Simulation summary

crystal; space group; case; functional; remark; highest-frequency Γ mode without LO–TO splitting [cm-1]; measured
alpha-CO; -; at 0.5 GPa; DFT-LDA; without LO-TO splitting; 2146; CO (P213) at ambient pressure: highest zone-centre phonon 2139 cm⁻¹ (Raman scattering)
triclinic MgZrPbO5; P-1; -; DFT (PBEsol); without LO-TO splitting; 693; -
orthorhombic Cs2O2; Immm; -; r2SCAN+rVV10; without LO-TO splitting; 828; highest zone-centre phonon 742 cm⁻¹ (by Raman scattering)
TaRuCoZn; F-43m; -; HISS; without LO-TO splitting; 271; -